Calculated properties

r2SCAN predicts that the (02-21) face of Sc$_{2}$Ni$_{3}$Ir [R-3m] (non-spin-polarized) has a workfunction of 3.97 eV.
r2SCAN predicts that Ga$_{2}$AlBAs$_{4}$ [P3m1] (in the Ga$_{2}$AlBP$_{4}$ lattice) has a calculated direct band gap of 0.452 eV.
PBEsol predicts that Mg$_{3}$VO$_{4}$ [Cmmm] has a heat of formation of -2.53 eV/atom.
HSE06+BSE gives BaSb$_{2}$Al$_{2}$O$_{7}$ [R32] an electron–hole binding energy of the lowest direct excitonic state of 0.816 eV, a spectral position of the lowest-energy bright exciton of 3.840 eV and a n at 589 nm including e–h interaction of 2.011.
r2SCAN gives EuIn [P4/mmm] an imaginary part of the dielectric constant due to interband transitions at 0.5 eV of 28, an imaginary part of the dielectric constant due to interband transitions at 0.75 eV of 37, an imaginary part of the dielectric constant due to interband transitions at 1 eV of 23, an imaginary part of the dielectric constant due to interband transitions at 1.25 eV of 16, an imaginary part of the dielectric constant due to interband transitions at 1.5 eV of 16 and an imaginary part of the dielectric constant due to interband transitions at 2 eV of 23.
r²SCAN+rVV10 predicts that melt-quenched amorphous Li$_{2}$O-doped SiO$_{2}$ (9.3 mol% Li$_{2}$O) (remark: a learned potential made the glass) has a c$_{v}$ (harmonic, 500 K) of 1.03 kJ/(kg K) and a c$_{v}$ (harmonic, 600 K) of 1.10 kJ/(kg K).
r²SCAN+rVV10 shifted to the HSE06 gap gives Sc$_{2}$SnSe$_{4}$ [Fd-3m] a direct absorption coefficient at 589 nm of 29 per μm and an ideal solar cell efficiency for a 0.5 μm thick absorber with direct absorption only of 27.4 %.
r²SCAN+rVV10 with HSE06 band edges gives trigonal La$_{2}$O$_{2}$S(0001) with a cubic ZrO$_{2}$(111) overlayer a valence band offset (film relative to the substrate) of -1.33 eV and a conduction band offset (film relative to the substrate) of -0.42 eV.
r²SCAN with HSE06 band edges gives Al on Si's site in Cu2MgSiSe2S2 [Fmm2] a charge-state transition level (-/0) referenced to the VBM of 0.14 eV and a charge-state transition level (-/0) under the CBM of 2.27 eV.
r2SCAN gives Zr2Bi [Cmcm] an EFG tensor eigenvalue V$_{zz}$ for Bi of 14.7 ×10²¹ V/m², a quadrupole asymmetry parameter for bismuth of 0.55, a magnitude of e²qQ/h at the Bi site of 150 MHz and a frequency of the uppermost Bi NQR line of 24.4 MHz.
r2SCAN predicts that the (110) face of Ca$_{6}$NbO$_{8}$ [Fm-3m] (terminated by a half layer of Ca, with 2 O beneath) has a surface energy σ of 1.05 J/m^2.
HSE06 predicts that silicon at the boron position in Li$_{3}$BS$_{3}$ [Pnma] has a charge-state transition level (0/+) referenced to the VBM of 2.02 eV, a charge-state transition level (0/+) under the CBM of 2.12 eV, a charge-state transition level (-/0) referenced to the VBM of 2.79 eV and a charge-state transition level (-/0) under the CBM of 1.34 eV.
HSE06 gives CoRu$_{7}$ [Fm-3m] a Hill-averaged Poisson ratio of 0.232, a longitudinal wave velocity of the polycrystalline aggregate of 7.239 km s⁻¹, a polycrystalline shear wave velocity of 4.276 km s⁻¹ and an elastic Debye temperature θ$_{D}$ of 601.5 K.
r²SCAN shifted to the HSE06 gap predicts that La3AmZr4O14 [R-3m] has a direct-transition absorption onset at α = 1 × 10⁴ cm⁻¹ of 3.55 eV, a calculated energy difference ΔE (absorption onset minus band gap) of 0.06 eV, a direct-transition absorption onset at α = 10 × 10⁴ cm⁻¹ of 6.42 eV, a direct absorption coefficient at 589 nm of 0.00 per μm and an ideal solar cell efficiency for a 0.5 μm thick absorber with direct absorption only of 0.4 %.
r2SCAN gives Ca2AuZn3Al4 [P-4m2] an imaginary part of the dielectric constant due to interband transitions at 0.5 eV of 61, an imaginary part of the dielectric constant due to interband transitions at 0.75 eV of 32, an imaginary part of the dielectric constant due to interband transitions at 1 eV of 20, an imaginary part of the dielectric constant due to interband transitions at 1.25 eV of 14, an imaginary part of the dielectric constant due to interband transitions at 1.5 eV of 14 and an imaginary part of the dielectric constant due to interband transitions at 2 eV of 18.
r2SCAN predicts that Hf$_{3}$TaV$_{8}$ [P3m1] has a spin contribution to the total magnetic moment with SOC of 3.44 μB per formula unit.
r²SCAN+rVV10 gives CsTl$_{2}$TeSe [P2$_{1}$/m] a Te 5s-band center vs. E$_{F}$ (occupied states) of -10.95 eV, a Te 5p electron count per atom (filled states) of 4.4, a Te 5p-band center vs. E$_{F}$ (occupied states) of -2.20 eV, a Se 4p electron count per atom (filled states) of 4.7 and a Se 4p-band center vs. E$_{F}$ (occupied states) of -2.10 eV.
r²SCAN+rVV10 predicts that Na2NpCl5 [Cmcm] has a m$_{e}$* of 19.00 m_e.
r²SCAN+rVV10 gives K$_{2}$S$_{2}$ [P6$_{3}$/mmc] an electron density-of-states effective mass of 0.71 m_e, a N$_{c}$ at room temperature of 1.5e+19 cm^-3, a spacing of the two lowest CBs of 0.87 eV, an effective mass of a hole (m*$_{h}$) of 1.7 m_e, a hole DOS mass m$_{dh}$ of 2.6 m_e and a VB effective density of states at room temperature of 1.1e+20 cm^-3.
r²SCAN with HSE06 band edges gives a carbon antisite on the aluminum site in Al$_{4}$SiC$_{4}$ [P6$_{3}$mc] (2a site (0, 0, 0), most favorable growth conditions for the defect) (remark: further charges may be stable) a formation energy for E$_{F}$ in the middle of the band gap of 2.78 eV.
r2SCAN predicts that Cu$_{6}$AuGe$_{2}$ [Immm] has a Cu 3d electron count per atom (filled states) of 9.8, a Cu 3d-band center vs. E$_{F}$ (occupied states) of -3.13 eV, an Au 5d electron count per atom (filled states) of 9.7, an Au 5d-band center vs. E$_{F}$ (occupied states) of -4.81 eV, a Ge 4s electron count per atom (filled states) of 1.6 and a Ge 4s-band center vs. E$_{F}$ (occupied states) of -8.86 eV.
DD-RSH-CAM predicts that magnesium at the gallium position in Ga$_{5}$As$_{3}$Se$_{3}$ [Pmm2] (Wyckoff site 2g, x = 0, y = 0.34, z = 0.01) (remark: further charges may be stable) has a charge-state transition level (0/+) referenced to the VBM of 0.31 eV, a charge-state transition level (0/+) under the CBM of 1.39 eV, a charge-state transition level (-/0) referenced to the VBM of 0.56 eV and a charge-state transition level (-/0) under the CBM of 1.13 eV.
r2SCAN gives Ag3AlB8 [P6/mmm] a heat of formation of 0.34 eV/atom.
r²SCAN+rVV10 with HSE06 band edges gives F-43m BeTe(110) on Fd-3m Si(110) a valence band offset (film relative to the substrate) of -0.33 eV.
r²SCAN+rVV10 gives K(110)/Ti$_{5}$Si$_{3}$(10−10) a W$_{sep}$ of 1.09 J/m^2, a work of adhesion W$_{ad}$ (at most 2γ_metal) of 0.26 J/m^2, a Young's contact angle of 0 degrees and an interfacial separation of 2.52 Å.
r2SCAN predicts that EuCo2As2 [I4/mmm] has a G-modulus of 54.2 GPa, a modulus of elasticity of 134 GPa, a Poisson coefficient of 0.24, a ρ$_{calc}$ of 8.29 g/cc, a bulk modulus −V(∂P/∂V) of 81.9 GPa and a universal anisotropy index (5G_V/G$_{R}$ + K$_{V}$/K$_{R}$ − 6) of 1.0. In the lab, it shows a bulk modulus of 48 GPa (powder, synchrotron XRD in a diamond anvil cell).
r2SCAN gives Nb$_{2}$Co$_{3}$Ir$_{3}$ [Pm] a d$_{NN}$(Co–Ir) of 2.57 Å, a shortest Ir–Ir distance of 2.62 Å and a d$_{NN}$(Nb–Ir) of 2.63 Å.
HSE06 gives Cd$_{2}$P$_{2}$Se$_{6}$ [R-3] a calculated smallest direct band-gap energy E$_{g}$,dir of 2.43 eV and a calculated band gap with SOC of 2.14 eV. In experiments on it, the band gap is 2.28 eV (rhombohedral).
r²SCAN with spin–orbit coupling gives conduction-band electrons in NaSr$_{3}$BiO$_{6}$ [R-3c] a 600 K Seebeck coefficient when doped to 1e+18 carriers per cubic centimeter of -494 μV/K, a 600 K Seebeck coefficient when doped to 1e+19 carriers per cubic centimeter of -299 μV/K and a 600 K Seebeck coefficient when doped to 1e+20 carriers per cubic centimeter of -126 μV/K.
r²SCAN+U predicts that UB$_{4}$O$_{8}$ [C2/c] has an elastic stiffness constant C$_{11}$ of 353 GPa, an elastic stiffness constant C$_{12}$ of 82.3 GPa, an elastic stiffness constant C$_{13}$ of 128 GPa, an elastic stiffness constant C$_{22}$ of 342 GPa, an elastic stiffness constant C$_{23}$ of 61.5 GPa and an elastic stiffness constant C$_{33}$ of 287 GPa.
r²SCAN+rVV10 predicts that PbBi$_{4}$S$_{7}$ [Cm] has an energy spacing of the two uppermost valence bands of 0.22 eV.
r²SCAN+rVV10 gives TaBr$_{2}$F$_{2}$ [Immm] an electron density-of-states effective mass of 5.3 m_e, a N$_{c}$ at room temperature of 3e+20 cm^-3, a spacing of the two lowest CBs of 0.34 eV, an effective mass of a hole (m*$_{h}$) of 4.5 m_e, a hole DOS mass m$_{dh}$ of 10 m_e and a VB effective density of states at room temperature of 8.1e+20 cm^-3.